First-principles data

1. CaSc<sub>4</sub>Al<sub>5</sub> (space group P4/mmm): r²SCAN shear modulus of elasticity 41.3 GPa, elastic modulus 103 GPa, Poisson's ratio (μ) 0.25, theoretical density 2.91 g/cm3, incompressibility K 69.2 GPa, Ranganathan–Ostoja-Starzewski anisotropy index 5.9
2. K<sub>4</sub>SrCl<sub>6</sub> (space group R-3c): r2SCAN+rVV10 heat of formation -2.42 eV per atom
3. ZrRuO<sub>4</sub> (space group I4<sub>1</sub>md): HSE06 calculated band-gap energy 1.57 eV
4. CoCu<sub>2</sub>Al<sub>3</sub> (space group P3m1): PBEsol+DMFT maximum dynamically screened moment of a d shell in the paramagnetic state 0.329 μ_B, largest instantaneous d-shell magnetic moment 1.388 μ_B
5. Hf<sub>5</sub>ZrIn<sub>6</sub> (space group Cmmm): r²SCAN worst-axis ρ<sub>0λ</sub> 17.8 ×10⁻¹⁶ Ω m²
6. MnI<sub>2</sub>F<sub>2</sub> (space group Cmmm): HSE06 largest unsigned sphere-projected magnetic moment among manganese sites 3.17 μ_B
7. Cs<sub>2</sub>WOF<sub>6</sub> (space group Cm): HSE06 calculated band-gap energy 6.72 eV
8. Lu<sub>0.25</sub>Bi<sub>0.75</sub>VO<sub>4</sub> (space group I4<sub>1</sub>/amd), disordered solid solution: HSE06 calculated energy gap including spin-orbit interaction 3.80 eV, calculated band gap bowing parameter 1.23 eV, SOC-corrected bandgap bowing parameter 1.29 eV
9. IrOsSbTeS2 (space group Pca21), no spin: r2SCAN+rVV10 theoretical density 10.41 g/cm3, cohesion energy 4.99 eV per atom
10. rhombohedral barium metatitanate (space group R3m), Co<sub>Ba</sub> defect: r2SCAN with HSE06 band edges FWHM at 300 K of the luminescence from electron capture by a centre of charge +1 0.63 eV
11. ScInAl<sub>2</sub>N<sub>4</sub> (space group C2/m), at 6 gigapascals: r²SCAN volume 9.9 Å³/atom
12. P6<sub>3</sub>mc BeO(0001)A/R-3 CaSnO<sub>3</sub>(0001): r2SCAN+rVV10 with HSE06 band edges valence band offset E<sub>v</sub>(BeO) − E<sub>v</sub>(CaSnO<sub>3</sub>) 1.71 eV, conduction band offset E<sub>c</sub>(BeO) − E<sub>c</sub>(CaSnO<sub>3</sub>) 6.51 eV
13. Li<sub>8</sub>RhO<sub>6</sub> (space group R-3): r²SCAN ΔE<sub>hull</sub> 8 meV per atom, cohesion energy 4.16 eV per atom, theoretical density 3.41 g/cm3
14. Ba<sub>2</sub>Pt<sub>3</sub>AuZn<sub>4</sub> (space group P-4m2): r²SCAN average Ba Bader charge 1.33 e, average Pt Bader charge -1.13 e, average Au Bader charge -0.69 e, average Zn Bader charge 0.36 e
15. Ca<sub>2</sub>Pt<sub>4</sub>Sn<sub>3</sub>Sb (space group P-4m2), 121Sb Mössbauer resonance: r²SCAN antimony isomer shift referenced to InSb 0.64 mm/s, signed quadrupole coupling constant (QCC) of Sb 5.49 mm/s, EFG V<sub>zz</sub> (Sb) -12.5 ×10²¹ V/m², asymmetry parameter of the electric field gradient at Sb 0.00
16. Ni8Ge2Sb (space group C2/m): r²SCAN heat of formation -0.15 eV per atom
17. Cu3Au-type ZrIr<sub>3</sub>: MACE-MPA-0 (machine-learned potential) volume 15.9 Å³/atom [measured: volume = 15.33 Å³/atom (diffraction)]
18. GaGeSe (space group R-3m): r2SCAN+D4 theoretical density 5.07 g/cm3, decomposition energy ΔE<sub>d</sub> (compound minus competing phases) 8 meV per atom
19. Ba<sub>4</sub>SrAu<sub>3</sub> (space group Cc): r²SCAN plasma frequency 1.62 eV, square root of the mean-square Fermi velocity 2.69 ×10⁵ m/s, ρλ 54.3 ×10⁻¹⁶ Ω m², lowest plasma frequency ω<sub>p</sub> 1.39 eV, highest plasma frequency ω<sub>p</sub> in any direction 1.92 eV, ρ<sub>0λ</sub> along the best axis 39.0 ×10⁻¹⁶ Ω m²
20. Tl<sub>2</sub>BaSe<sub>2</sub> (space group R-3m): r²SCAN heat of formation -1.16 eV per atom
21. Ba3BiO (space group Pm-3m), +1% biaxial strain in the (111) plane: vdW-DF3-opt1 electronic DOS in a window of about ±0.2 eV centered on the Fermi energy 0.533 states/eV per atom, strain energy 1.364 meV per atom, mean in-plane stress (negative in compression) 0.752 GPa
22. KPtSn3 (space group I4mm): r²SCAN DOS at the Fermi level (SOC included) 0.44 per eV per atom
23. Ag2MnHCl6 (space group Pnnm): r2SCAN+U volume 21.8 Å³/atom
24. BiScTe3 (space group R3m): HSE06 with spin–orbit coupling Seebeck coefficient at zero doping and T = 900 K 19 μV K⁻¹
25. Bi<sub>2</sub>HfS<sub>5</sub> (space group Cmcm): r2SCAN+rVV10 linear pressure coefficient of E<sub>g</sub> -78.7 meV/GPa, calculated band-gap deformation potential dE_g/d ln V 3.84 eV, calculated a<sub>V</sub> (lowest direct gap) 2.17 eV, incompressibility K 48.8 GPa
26. Ba11As4Se5 (space group Cc): r²SCAN heat of formation -1.82 eV per atom
27. CuAsO<sub>4</sub> (space group C2/c): r²SCAN ΔE<sub>hull</sub> 57 meV per atom, cohesion energy 3.98 eV per atom, theoretical density 4.15 g/cm3
28. RhRuTaO6 (space group P42nm): r²SCAN shear modulus of elasticity 98.7 GPa, elastic modulus 263 GPa, Poisson's ratio (μ) 0.33, theoretical density 8.08 g/cm3, incompressibility K 258 GPa, Ranganathan–Ostoja-Starzewski anisotropy index 2.1
29. Cd<sub>2</sub>Ag<sub>3</sub> (space group Immm), uniaxial strain ε = -3% along [001]: r²SCAN a-axis lattice constant 2.963 Å, unit-cell edge length b 4.241 Å, c-axis length 14.53 Å, theoretical density 9.975 g/cm3, mean NN distance 2.874 Å, min. Cd–1NN distance 2.867 Å
30. tetragonal UP2S6 (space group No. 84), at 600 K: r2SCAN+rVV10 phonon frequency at which cumulative κ<sub>lat</sub> reaches 50% of the total 30 cm^-1, phonon frequency at which cumulative κ<sub>lat</sub> reaches 90% of the total 62 cm^-1
31. Cr2O3 (space group R-3c), gap: own, wavelength: 193, thickness: 500: r2SCAN with independent particles and r2SCAN's gap, where absorption reaches 1 per μm (remark: by direct transitions alone, 0.07 eV above the indirect gap) absorption onset (α = 1 μm⁻¹) 2.65 eV
32. In<sub>2</sub>GeS<sub>5</sub> (space group P1): PBEsol+D3 hole effective mass (harmonic mean over directions) 0.853 m_e